First-principles data

Task: estimate the hybrid DFT (HSE06) result for Zn$_2$PN$_3$ (Cmc2$_1$, no. 36).
Answer: atomic volume 10.5 Å³/atom

Q: What does r²SCAN+rVV10 give for CsAgIn$_2$Br$_8$ (P-3, no. 147)?
A: The atomic volume is 33.6 Å³/atom.

Task: estimate the DFT-PBE result for MoI$_2$ (Cmce, no. 64) (remark: it relaxed far from the starting structure).
Answer: atomic volume 40.2 Å³/atom
In experiments on it, the volume is 34.64 Å³/atom (diffraction).

Q: What does OFR2 give for bowieite (Rh$_2$S$_3$)?
A: The atomic volume is 15.6 Å³/atom.
In experiments on Rh2S3 (Pbcn), the volume is 15.54 Å³/atom (diffraction).

Q: What does DFT (LDA) give for Heusler MnFe$_2$Ga (remark: not the ground state)?
A: The atomic volume is 10.7 Å³/atom.

Task: estimate the DFT (r2SCAN) result for Sr$_2$Pt$_7$AlP$_3$ (I-4m2, no. 119).
Answer: atomic volume 17.4 Å³/atom

Q: What does DFT (r2SCAN) give for K$_2$NaZnF$_6$ (Fm-3m, no. 225)?
A: The atomic volume is 14.0 Å³/atom.

Task: estimate the DFT-PBEsol result for MgCd2Zn3S6 (Pmm2).
Answer: atomic volume 21.5 Å³/atom